r2SCAN run on Sr3Zr2PbO9 in P4/mmm finished: m_h* (harmonic average over directions) = 0.589 mₑ
WC run on wurtzite boron monophosphide finished: m_h* (harmonic average over directions) = 0.365 mₑ
GFN1-xTB (tight binding) run on TiS3 (titanium trisulphide) in P2_1/m, -0.75% biaxial strain in the (001) plane finished: m_h* (harmonic average over directions) = 1.407 mₑ; vs measured: unstrained TiS3 (P21/m): hole mass 0.95 m_e (along b, nano-ARPES)
TASK run on Ca2AsI in R-3m finished: m_h* (harmonic average over directions) = 0.756 mₑ
PBEsol run on ordered Ga0.6Al0.4P0.6As0.4 in R3m, +1.5% shear strain between [0001] and [1-100] finished: m_h* (harmonic average over directions) = 0.227 mₑ, strain-induced change in total energy = 0.598 meV per atom, shear stress τ = 0.602 GPa
PBE run on YLaSiGeO7 in P1, +3.6% biaxial strain in the (010) plane, other dimensions held (remark: doubtful) finished: m_h* (harmonic average over directions) = 2.641 mₑ
LDA run on CaO (burnt lime), at 16 GPa finished: m_h* (harmonic average over directions) = 0.763 mₑ, modulus of rigidity (Hill average) = 107.6 GPa, aggregate Young's modulus Y (VRH) = 273.3 GPa, C11 = 418.0 GPa, C12 = 87.57 GPa; vs measured: CaO (Fm-3m) at ambient pressure: Young's modulus 200 GPa (ceramic), C12 60 GPa; CaO (cubic, Fm-3m) at ambient pressure: C11 224 GPa; CaO (rock salt, Fm-3m) at ambient pressure: shear modulus 81.12 GPa (298 K, Hill average of single-crystal constants, pulse ultrasonics)
PBEsol run on InAl2PAs2 in I-4m2, +0.75% biaxial strain in the (001) plane finished: m_h* (harmonic average over directions) = 0.200 mₑ, strain-induced change in total energy = 0.796 meV per atom, average in-plane stress (σ_xx + σ_yy)/2 (tensile > 0) = 0.729 GPa
PBE run on Li4HCl3 in Pm-3m finished: m_h* (harmonic average over directions) = 1.623 mₑ, modulus of rigidity (Hill average) = 22.02 GPa, aggregate Young's modulus Y (VRH) = 53.56 GPa, highest Gamma-point phonon wavenumber of the calculated cell = 519.4 1/cm, VRH Poisson's ratio = 0.216, v_L (polycrystal) = 5.822 km s⁻¹
PBEsol run on Si2As2O in Cmc2_1 finished: m_h* (harmonic average over directions) = 0.602 mₑ, modulus of rigidity (Hill average) = 29.86 GPa, aggregate Young's modulus Y (VRH) = 68.33 GPa, VRH Poisson's ratio = 0.144, v_L (polycrystal) = 4.386 km s⁻¹
GFN1-xTB (tight binding) run on Ge3Si7 in Cm finished: m_h* (harmonic average over directions) = 0.231 mₑ
PBE run on ordered Ga0.2Al0.8Sb in R3m finished: m_h* (harmonic average over directions) = 0.114 mₑ